Calculated properties

| Crystal | System | Method | Theoretical band gap [eV] | observed |
|---|---|---|---|---|
| stannite-type Cu2HgSnS4 | +2% [110] uniaxial strain, lateral dimensions fixed | optB88-vdW | 0.00 | unstrained Cu2HgSnS4 (I-42m): band gap 0.83 eV (powder, UV/Vis/NIR diffuse reflectance) |